Simulation summary

| crystal | symmetry | system | functional | remark | result | expt. |
|---|---|---|---|---|---|---|
| orthorhombic Bi2ZnK4(110) | C2221, No. 20 | terminated by a half-occupied layer of K over K, from the bulk band edges | r2SCAN+rVV10 | - | surface IP 2.57 eV | - |
| rhombohedral Sc4SbAsS2 | R-3m, No. 166 | m/n superlattice, m = 1, n = 1 | vdW-DF2 | - | electronic DOS in a window of about ±0.4 eV centered on the Fermi energy 0.473 states/eV per atom | - |
| cubic PtRuMgSc | F-43m, No. 216 | - | DFT-r2SCAN | - | optical dielectric constant (real part, 633 nm) -3.9; imaginary part of the dielectric function at 633 nm 12 | - |
| orthorhombic Ni6Pt5PdCo2Mn2 | Fmm2, No. 42 | - | PET-OMat-S (machine-learned potential) | - | ΔEf -0.16 eV per atom | - |
| cubic VTi7N8 | Fm-3m, No. 225 | - | DFT-PBEsol | - | elastic shear modulus 201 GPa; tensile modulus 495 GPa | - |
| hexagonal Ti5Si3(0001)/tetragonal ZrO2(101) stack | - | - | r2SCAN+rVV10 | this method failed a lab check: work of separation | work of separation 2.04 J m⁻² | - |
| AgAl5S8 | F-43m | - | DFT-r2SCAN | - | rms atomic displacement of silver per Cartesian direction at 298 K 0.111 Å; rms atomic displacement of aluminum per Cartesian direction at 298 K 0.092 Å; rms atomic displacement of sulfur per Cartesian direction at 298 K 0.085 Å | - |
| monoclinic SnURb2S4 | P2/m, No. 10 | - | r2SCAN+rVV10 | - | volume per atom 28.3 Å³ per atom | - |
| triclinic C4H8Br2CdO4Pb2 | P-1, No. 2 | - | r2SCAN with spin–orbit coupling | - | r2SCAN gap with SOC 3.40 eV | - |
| monoclinic GaSe | C2/m, No. 12 | phosphorus incorporated on the selenium sublattice, atomic position 4i: 0.34, 0, 0.32 | r2SCAN+rVV10 with HSE06 band edges | - | 300 K emission peak width (FWHM) for capture of a CBM electron by the 0 charge state 0.33 eV | - |
| monoclinic ordered Sr0.5Ca0.5LaSe2 | P2/m, No. 10 | - | r2SCAN+rVV10 | - | D(EF) 0.43 per eV per atom | - |
| monoclinic EuK2Si4O10F | P21/m, No. 11 | - | DFT-HSE06 | - | calculated Eg (direct) 4.25 eV | - |
| CsNp2S5 | Immm | - | r2SCAN+rVV10 | - | nearest-neighbour bond length d(Np–S) 2.63 Å; nearest-neighbour bond length d(Cs–S) 3.44 Å | - |
| orthorhombic Rh3Ti2 | Immm, No. 71 | - | DFT-PBEsol | - | calculated E_gap 0.00 eV | - |
| cubic ordered GaSb0.25As0.75 | P-43m, No. 215 | arsenic-on-gallium antisite | r2SCAN+rVV10 with HSE06 band edges | further charges may be stable | zero-phonon transition energy for hole capture by the q = 0 defect 0.44 eV; E_rel (h⁺ capture at q = 0) 0.11 eV; average phonon energy for hole capture in charge state 0 21 meV; lower bound on the Huang–Rhys factor S for hole capture in charge state 0 5.4; classical barrier ΔEb for non-radiative hole capture in the 0 charge state 0.25 eV; Eem (radiative h⁺ capture, initial charge 0) 0.33 eV | - |
| L12 Pt3Fe | - | - | DFT (LDA) | - | ΔEf -0.13 eV per atom | formation enthalpy = -82.6 kJ/mol |